| Compound | Space group | System | Functional | Remark | Result | observed |
|---|---|---|---|---|---|---|
| YRhGa2 | Cmcm | - | r2SCAN | - | volumetric mass density 7.60 g/cm^3; energy relative to competing phases 22 meV per atom; cohesive energy 4.66 eV per atom; N(EF) 0.65 per eV per atom | - |
| Ba2LaTaO6 | R-3 | - | a calculation of effective masses (r2SCAN on HSE06's structure, without spin-orbit coupling) | - | hole effective mass in the lightest direction 2.61 mₑ; largest principal effective mass of holes 3.79 mₑ; splitting between the top two valence bands at the VBM 0.21 eV; smallest vertical gap to the next band up among states near the conduction band edge 0.09 eV; smallest separation ΔE_min to the next band for near-edge hole states 0.01 eV | - |
| B2 MgAg | - | +3% (001) biaxial strain | PBEsol | - | mean density of states in a window of roughly ±0.2 eV centred on EF 0.284 states/eV per atom; mean carrier speed at the Fermi energy 12.58 10⁵ m/s; Drude plasma energy ħω_p averaged over directions 8.462 eV; intraband plasma frequency ωp (E ∥ ab) 8.474 eV; c-axis unscreened plasma energy 8.436 eV; product of resistivity and electron mean free path, averaged over directions 9.151 10⁻¹⁶ Ω m² | - |
| GdCrB4 | Cmmm | - | r2SCAN | - | B0 198 GPa | - |
| RbSn2IBr4 | I4/mcm | - | r2SCAN+rVV10 | - | V/N 34.5 Å³ per atom | - |
| Zr5Ga3 | P63/mcm | - | r2SCAN | - | formation energy -0.58 eV per atom | - |
| ordered Cd0.5Zn0.5Cl2 | Imma | - | r2SCAN+rVV10 | - | V/N 23.4 Å³ per atom | - |
| SiTaC2 | R-3m | - | PET-MAD-S 1.6 (machine-learned potential) | - | arithmetic mean of the Voigt and Reuss shear moduli 133.1 GPa; modulus of elasticity (Hill average) 341.4 GPa; elastic stiffness constant C11 453.1 GPa; elastic stiffness constant C12 173.5 GPa; elastic stiffness constant C13 122.4 GPa; elastic stiffness constant C33 623.8 GPa | - |
| B2 ScPt | Pm-3m | - | PBE | - | mean density of states in a window of roughly ±0.2 eV centred on EF 0.596 states/eV per atom; mean carrier speed at the Fermi energy 7.516 10⁵ m/s; Drude plasma energy ħω_p averaged over directions 7.083 eV; product of resistivity and electron mean free path, averaged over directions 7.525 10⁻¹⁶ Ω m² | - |
| Rh2CoGa | Fm-3m | - | r2SCAN | - | volumetric mass density 10.60 g/cm^3; energy relative to competing phases 17 meV per atom; cohesive energy 4.98 eV per atom | - |
| YAP (YAlO3) | - | - | r2SCANh | - | formation energy -3.67 eV per atom | formation enthalpy = -1813.4 kJ/mol (perovskite, 298 K) |
| antimonselite (Sb2Se3) | - | two-dimensional (2D) nanosheet, 2L | PBE0@PBE | - | surface ionisation energy 5.67 eV | Sb2Se3 (orthorhombic, Pbnm setting, Pnma): surface ionisation energy = 5.13 eV ((100) face, XPS valence band edge and secondary electron cut-off) |
| cassiterite (SnO2) | - | at 6 GPa | PBE | - | me* 0.20 mₑ | SnO2 (P42/mnm) at ambient pressure: electron mass = 0.3 m_e (density-of-states) |
| ordered Mg0.5Zn0.5Te | P63mc | - | GLLB-SC | - | calculated minimum vertical band gap 2.252 eV | - |
| hexagonal LiO | P63/mmc | +3% biaxial strain in the (11-20) plane | PBEsol | - | V/N 8.4 Å³ per atom | unstrained LiO (P63/mmc): volume = 8.37 Å³/atom (diffraction) |
| CaTb4Si3O13 | P63 | - | r2SCAN | without LO-TO splitting | highest phonon wavenumber at q = 0 (without LO–TO splitting) 1045 cm-1 | - |
| KCl | - | - | r2SCAN0 | - | magnetic moment 0.00 Bohr magnetons per atom | - |
| half-Heusler HfPtGe | - | - | r2SCAN | - | formation energy -1.09 eV per atom | - |
| K2BaTe2 | P-3m1 | - | a learned potential, quasi-harmonic to first order, on a structure that the potential relaxed and DFT didn't | - | MLIP-predicted CLTE at T = 300 K, averaged over the three axes 19.6 ppm/K; average Grüneisen parameter at 300 K from a machine-learning potential 1.31; (∂P/∂T)_V at 300 K from a machine-learned interatomic potential 1.26 MPa/K; axial thermal expansivity along a at T = 300 K using a machine-learned force field 16.0 ppm/K; linear thermal expansion coefficient along the b axis at 300 K from a machine-learned potential 16.0 ppm/K; linear thermal expansion coefficient αc at 300 K calculated with a machine learning interatomic potential 26.6 ppm/K | - |
| Co4Fe5Ge3O16 | C2 | - | r2SCAN | - | V/N 10.3 Å³ per atom | - |
| ordered Si0.5Ge0.5 | P3m1 | neutral antisite Ge on the Si sublattice (GeSi) (site 1 of 4), 32-atom supercell | PBEsol | - | mean outward relaxation of the nearest neighbours around the defect 0.034 Å; displacement d_max of the most displaced host atom 0.043 Å | - |
| WP4 | C2/c | - | rev-vdW-DF2 | - | V/N 16.4 Å³ per atom | - |
| Li2PdO2 | P-4m2 | - | r2SCAN | - | volumetric mass density 5.17 g/cm^3; energy relative to competing phases 107 meV per atom; cohesive energy 3.98 eV per atom | Li2PdO2 (Li2CuO2 type, Immm): density = 4.85 g/cm³ (single crystal, X-ray density, single-crystal X-ray diffraction) |
| K3PS4 | I-43m | - | HSE06 | - | calculated Eg 3.90 eV | - |